Q: What does r2SCAN give for FePd₂Cu in P4/mmm, No. 123 (+0.75% strain applied along the [001] axis) (remark: without LO-TO splitting)?
A: The highest Γ-point phonon frequency is 252 1/cm.

Q: What does HSE06 give for tetragonal Ba₂YTaO₆?
A: The theoretical E_gap is 5.1 eV.
As measured, Ba2YTaO6 (Fm-3m) has a band gap of 4.6 eV (powder, diffuse reflectance).

Task: estimate the r2SCAN result for FeRu₄ZnGa₂ in P4/mmm, No. 123.
Answer: heat of formation -0.2 eV/atom

Task: estimate the optB88-vdW result for a substitutional nickel impurity at the palladium site (NiPd) in pyrite-type PdSe₂ (1 out of 8) (remark: doubtful: it includes the strain energy of another functional's geometry).
Answer: energy of substitution 0.1 eV

Task: estimate the r2SCAN+rVV10 shifted to the HSE06 gap result for RbAuI₃ in C2/m, No. 12.
Answer: theoretical onset–gap separation (E_onset − E_gap) 0.07 eV, direct absorption onset at α = 10 μm⁻¹ 1.18 eV, direct optical absorption coefficient α at λ = 589 nm 35 per μm and ideal solar conversion efficiency of a 0.5 micron thick PV cell without phonon-assisted absorption 27.4 %

Task: estimate the HSE06 + SOC result for electrons in C4H14F5InN2 in Ibam.
Answer: Seebeck coefficient (1e+18 cm⁻³ doping, 900 K) -684 μV K⁻¹, Seebeck coefficient (1e+19 cm⁻³ doping, 900 K) -486 μV K⁻¹, Seebeck coefficient (1e+20 cm⁻³ doping, 900 K) -289 μV K⁻¹ and Seebeck coefficient (1e+21 cm⁻³ doping, 900 K) -105 μV K⁻¹

Q: What does r2SCAN+rVV10 with HSE06 band edges give for GaSe (0001) (P6₃/mmc) deposited on cubic SrTiO₃ (100)?
A: The hole barrier from GaSe into SrTiO₃ is 1.53 eV and the electron barrier from SrTiO₃ into GaSe is -0.00902 eV.

Task: estimate the HSE06 result for the (010) surface plane of BaSc₄Si₅O₁₇ in P2₁/m, No. 11 (terminated by half a layer of O, with ScO beneath, from the bulk band edges).
Answer: surface IP 8.8 eV